Simulation summary

Crystal  Symmetry  Case  Theory  Remark  Result  experimental value
SrBiO2(NO3)  Cm  p-type conduction  r2SCAN + spin-orbit coupling  -  maximum power factor divided by relaxation time at 300 K 6.0 ×10¹⁰ W/(m K² s); maximum power factor divided by relaxation time at 600 K 14 ×10¹⁰ W/(m K² s); maximum power factor divided by relaxation time at 900 K 20 ×10¹⁰ W/(m K² s)  -
BaAu11Sn  C2/m  -  r2SCAN  -  closest Au–Sn contact distance 2.72 angstrom; Au–Au nearest-neighbor distance 2.77 angstrom; closest Ba–Au contact distance 3.49 angstrom  -
SiSb  C2/m  -  r2SCAN+D4  -  shear modulus 19 GPa; elastic modulus 46 GPa  -
Nd3FeO6  Cmc2_1  (221) slab  r2SCAN  may be polar  E_surf 1.06 J m-2  -
wurtzite ZnO  P63mc  -3% biaxial strain in the (10-10) plane  HSE06  -  mean atomic volume 11.6 A^3/atom  unstrained ZnO (P63mc): volume = 11.90 Å³/atom (293 K, diffraction)
MnAlW2O8  P-1  -  r2SCAN+U shifted to the HSE06 gap  -  calculated absorption onset energy minus bandgap 0.30 eV; energy at which direct absorption first reaches 10 per micrometre 2.22 eV; α at 589 nm (direct transitions only) 8.2 per μm; maximum theoretical PV efficiency for a 0.5-micrometer-thick absorber (direct absorption only) 24.3 %  -
SnCl2F  I4/mmm  in the PbCl2F lattice  evGW@r2SCAN  -  calculated energy band gap 4.50 eV  -
ZrS2 on Mo0.75W0.25Te2  -  -  r2SCAN+rVV10 with HSE06 band edges  unreliable, as it has next to no gap; this method failed a lab check: barrier for holes  VBM of Mo0.75W0.25Te2 relative to ZrS2 1.819 eV  -
Ag3AsSe4  P-43m  -  HSE06  -  mean atomic volume 26.6 A^3/atom  -
SrSF  C2/m  -  r2SCAN  -  m_e* (7° from [101]) 2.2 m_0; electron effective mass along the b axis 4.9 m_0; m_e* (6° from [10−1]) 6.1 m_0  -
Ag3GaBi3S8  R-3m  Ga(Ag)[0], simulation box of 30 atoms  r2SCAN+D3(BJ)-ATM  -  D(E) averaged from about 0.4 eV below to about 0.4 eV above E_F 0.073 states/eV per atom  -
FeSn2  Fm-3m  -  r2SCAN  -  Fe 3d electron count per atom (filled states) 6.7; centre of gravity of the occupied Fe 3d states with respect to the Fermi energy -3.04 eV; Sn 5s electron count per atom (filled states) 1.5; centre of gravity of the occupied Sn 5s states with respect to the Fermi energy -7.80 eV; Sn 5p electron count per atom (filled states) 2.7; centre of gravity of the occupied Sn 5p states with respect to the Fermi energy -3.71 eV  -